PBE0@PBE run on tetragonal AsTaO4 (P-4m2, No. 115) finished: computed direct gap Eg,dir = 3.568 eV
TASK run on orthorhombic WSnO4, +2.25% biaxial (100) strain at constant perpendicular cell length (remark: doubtful: the cell may not be fully relaxed) finished: computed direct gap Eg,dir = 2.441 eV; vs experimental value: unstrained WSnO4 (β, P213): optical gap = 2.91 eV (powder, microcubes)
r2SCANh run on monoclinic K4NaLiB2P4 (Cm, No. 8) finished: computed direct gap Eg,dir = 2.785 eV, median optical transition energy = 5.243 eV
PBEsol run on RbHgSbSe3 (P21/c) finished: computed direct gap Eg,dir = 1.368 eV
PBEsol run on tetragonal Zn3S2Te (I-4m2, No. 119), biaxially strained by +2.4% in the (001) plane finished: computed direct gap Eg,dir = 1.183 eV
HSE06 run on tetragonal AgGa4AlSe8 (P-42m, No. 111), cell parameters taken from AgIn4AlSe8 finished: computed direct gap Eg,dir = 1.279 eV
HISS run on trigonal In3SeF7 (P3m1, No. 156), two-dimensional (2D) nanosheet, 1L finished: computed direct gap Eg,dir = 4.941 eV
HSE06 run on 3R-CuAlO2, biaxially strained by +2% in the (10-10) plane finished: computed direct gap Eg,dir = 3.988 eV
HSE06 run on hexagonal Sc5C3N (P63mc, No. 186), sheared by +3% between the [0001] and [1-100] axes finished: computed direct gap Eg,dir = 0.665 eV, strain energy Es = 2.507 meV per atom, shear stress = 1.687 GPa
HSE06 run on HfZrSi4C6 (Cm), +1% biaxial strain in the (001) plane finished: computed direct gap Eg,dir = 1.203 eV, hole eff. mass (directional harmonic avg.) = 0.890 m₀, strain energy Es = 2.222 meV per atom, half-trace of the in-plane stress tensor (compression negative) = 3.076 GPa
HSE06 run on ZnTe (P6422), +2.4% biaxial strain in the (11-20) plane, other dimensions held finished: computed direct gap Eg,dir = 1.119 eV, strain energy Es = 11.26 meV per atom, half-trace of the in-plane stress tensor (compression negative) = 2.727 GPa; vs experimental value: unstrained ZnTe (F-43m): band gap = 2.26 eV
r²SCAN run on monoclinic In2Ga4PSb5 (Cm, No. 8) (remark: doubtful: the gap is so narrow that the bands may be crossed or inverted) finished: computed direct gap Eg,dir = 0.144 eV
HSE06 run on Sn5Si7 (P3m1) (remark: doubtful: the k-points may have missed a band edge, or a crossing of bands) finished: computed direct gap Eg,dir = 0.233 eV
PBEsol run on cinnabar CdTe, sheared by +1.2% between the [11-20] and [0001] axes (remark: doubtful: the gap is so narrow that the bands may be crossed or inverted) finished: computed direct gap Eg,dir = 0.187 eV; vs experimental value: unstrained CdTe (cubic, F-43m): band gap = 1.45 eV
PBEsol run on rhombohedral Cd2HgZn2Te5 (R3m, No. 160) finished: computed direct gap Eg,dir = 0.265 eV
r2SCAN0 run on trigonal GaAl2Sb3 (P3m1, No. 156) finished: computed direct gap Eg,dir = 1.923 eV
HSE06 run on rhombohedral RbCd4P2As (R-3m, No. 166), biaxially strained by +1% in the (0001) plane finished: computed direct gap Eg,dir = 0.500 eV
M11 run on CF4 (C2/c) finished: computed direct gap Eg,dir = 17.45 eV
HSE06 run on monoclinic GePb2Te3 (C2/m, No. 12), cell parameters taken from GeSn2Te3 finished: computed direct gap Eg,dir = 0.888 eV
HSE06 run on RbKPdBr4 (Pmmm), at 6 GPa finished: computed direct gap Eg,dir = 2.271 eV
PBEsol+D3(BJ) run on rhombohedral AgNO3 (R-3c, No. 167), sheared by +4.5% between the [0001] and [11-20] axes finished: computed direct gap Eg,dir = 1.821 eV
HSE06 run on trigonal ScInGaN3 (P3m1, No. 156), under an applied pressure of 12 GPa finished: computed direct gap Eg,dir = 3.284 eV
HSE06@PBE run on SnGeBi4Te8 (Cm), +3% uniaxial strain along [010], other dimensions held (remark: doubtful: the k-points may have missed a band edge, or a crossing of bands) finished: computed direct gap Eg,dir = 0.280 eV
PBE0 run on tetragonal MgZn2S2Se (I-4m2, No. 119) finished: computed direct gap Eg,dir = 3.773 eV